First-principles data

| Formula | Space group | experimental value | Theory | Result |
|---|---|---|---|---|
| Ba2SrO3 | Fddd | - | DFT (r2SCAN) | rms displacement at 298 K (O, a) 0.107 Å; rms displacement at 298 K (O, b) 0.107 Å; rms displacement at 298 K (O, c) 0.107 Å |
| wurtz-stannite Ag$_{2}$CdGeS$_{4}$ | - | Ag2CdGeS4 (Pna21): band gap 2.32 eV (UV/vis/NIR diffuse reflectance) | hybrid DFT (HSE06) | computed least direct gap 1.76 eV |